K2PtS2 (Immm) was studied in r2SCAN (remark: without LO-TO splitting), where its highest optical phonon frequency at Γ equals 351 cm-1.
monoclinic C$_5$Cl$_8$F$_4$N$_2$O (C2/c) was studied in rVV10 (remark: without LO-TO splitting), where its highest optical phonon frequency at Γ equals 1033 cm-1.
tetragonal Sr$_2$Pd$_3$ZnGa$_4$ (P$\bar{4}$m2) was studied in r2SCAN (remark: without LO-TO splitting), where its highest optical phonon frequency at Γ equals 192 cm-1.
ScZnRhO4 (Imma) was studied in PBEsol (remark: without LO-TO splitting), where its highest optical phonon frequency at Γ equals 637 cm-1.
Within r2SCAN, tetragonal LuMo$_5$ (P4/mmm) (under uniaxial strain of +1% in the [100] direction) (remark: without LO-TO splitting) is found to have a highest optical phonon frequency at Γ of 263 cm-1.
Within r2SCAN, cubic Ti$_3$Ge (Pm$\bar{3}$n) (remark: without LO-TO splitting) is found to have a highest optical phonon frequency at Γ of 347 cm-1.
orthorhombic tantalum pentoxide (Cmmm) (external pressure of 3 GPa) was studied in SevenNet-0 (machine-learned potential) (remark: without LO-TO splitting), where its highest optical phonon frequency at Γ equals 837 cm-1.
Within revPBE, β-manganese sulfide (F$\bar{4}$3m) (remark: without LO-TO splitting) is found to have a highest optical phonon frequency at Γ of 269 cm-1. Experiment gives MnS (rock salt, Fm-3m) a highest zone-centre phonon of 185 cm⁻¹ (infrared reflectance).
monoclinic BaAgCrTe$_3$ (P2$_1$/m) (ferromagnetic) was studied in PBEsol (remark: without LO-TO splitting), where its highest optical phonon frequency at Γ equals 219 cm-1.
monoclinic Ag$_3$PdNi (P2/m) (external pressure of 4 GPa) was studied in r2SCAN (remark: doubtful; without LO-TO splitting), where its highest optical phonon frequency at Γ equals 239 cm-1.
rhombohedral Pb$_3$SiO$_6$ (R$\bar{3}$) was studied in MACE-MPA-0 (machine-learned potential) (remark: without LO-TO splitting), where its highest optical phonon frequency at Γ equals 630 cm-1.
tetragonal Ga$_4$AlP$_5$ (I$\bar{4}$) was studied in r2SCAN (remark: without LO-TO splitting), where its highest optical phonon frequency at Γ equals 436 cm-1.
Within PBEsol, trigonal W$_3$Rh$_2$Pt (P3m1) (remark: without LO-TO splitting) is found to have a highest optical phonon frequency at Γ of 228 cm-1.
orthorhombic Pd$_3$CrO$_6$ (Cmmm) was studied in r2SCAN (remark: has imaginary modes; without LO-TO splitting), where its highest optical phonon frequency at Γ equals 714 cm-1.
tetragonal Co$_3$In$_2$ (P4/mmm) was studied in MACE-MPA-0 (machine-learned potential) (remark: without LO-TO splitting), where its highest optical phonon frequency at Γ equals 211 cm-1.
Within r2SCAN+rVV10, rhombohedral Ba$_6$AsP$_3$ (R3) (remark: without LO-TO splitting) is found to have a highest optical phonon frequency at Γ of 211 cm-1.
Within PET-MAD-S 1.6 (machine-learned potential), tetragonal TlAlPo$_2$ (I4/mcm) (remark: without LO-TO splitting) is found to have a highest optical phonon frequency at Γ of 321 cm-1.
Within PET-OMAD-S (machine-learned potential), tetragonal YZn$_2$Ge (P4/mmm) (remark: without LO-TO splitting) is found to have a highest optical phonon frequency at Γ of 227 cm-1.
Within HSE12s, hexagonal NiCu$_2$Sn$_2$ (P$\bar{6}$m2) (in the PdCu$_2$Sn$_2$ lattice) (remark: without LO-TO splitting) is found to have a highest optical phonon frequency at Γ of 182 cm-1.
hexagonal YPtAl (P$\bar{6}$2m) was studied in HSE06 (remark: without LO-TO splitting), where its highest optical phonon frequency at Γ equals 318 cm-1.
Within r2SCAN, orthorhombic Ti$_2$GeSi$_3$ (C222$_1$) (remark: without LO-TO splitting) is found to have a highest optical phonon frequency at Γ of 418 cm-1.
Pb3Sn2SeTe4 (R-3m) (+0.8% biaxial strain in the (11-20) plane) was studied in PBEsol (remark: without LO-TO splitting), where its highest optical phonon frequency at Γ equals 134 cm-1.
Within PBEsol, triclinic NaC$_9$H$_7$O$_7$ (P$\bar{1}$) (remark: without LO-TO splitting) is found to have a highest optical phonon frequency at Γ of 3360 cm-1.
Within r2SCAN, LaCuSnS3 (P21/m) (-1% biaxial strain in the (001) plane) (remark: doubtful: it relaxed to a cell whose proportions differ from the given one's by over 8%; without LO-TO splitting) is found to have a highest optical phonon frequency at Γ of 300 cm-1.
Within r2SCANh, cubic lanthanum aluminate (remark: without LO-TO splitting) is found to have a highest optical phonon frequency at Γ of 671 cm-1.
Within rev-vdW-DF2, tetragonal Sb$_4$AlNAs$_4$ (I$\bar{4}$) (remark: without LO-TO splitting) is found to have a highest optical phonon frequency at Γ of 356 cm-1.
orthorhombic In$_2$Ga$_2$As$_3$Sb (Amm2) (in the In$_2$Ga$_2$P$_3$Sb lattice) was studied in PBEsol (remark: without LO-TO splitting), where its highest optical phonon frequency at Γ equals 264 cm-1.
Within HSE06, InNbO3 (R3m) (remark: without LO-TO splitting) is found to have a highest optical phonon frequency at Γ of 641 cm-1.
Within r2SCAN, MgPtF6 (R-3) (remark: without LO-TO splitting) is found to have a highest optical phonon frequency at Γ of 636 cm-1.
Within r2SCAN, Ta6C5 (C2/m) (-1% biaxial strain in the (001) plane) (remark: without LO-TO splitting) is found to have a highest optical phonon frequency at Γ of 722 cm-1.
HgZn4Te5 (I-4m2) (+3.6% shear strain between [100] and [001]) was studied in Stillinger-Weber (force field) (remark: without LO-TO splitting), where its highest optical phonon frequency at Γ equals 276 cm-1.
monoclinic Bi$_2$SO$_6$ (C2/c) was studied in r2SCAN+D3(BJ) (remark: without LO-TO splitting), where its highest optical phonon frequency at Γ equals 1130 cm-1.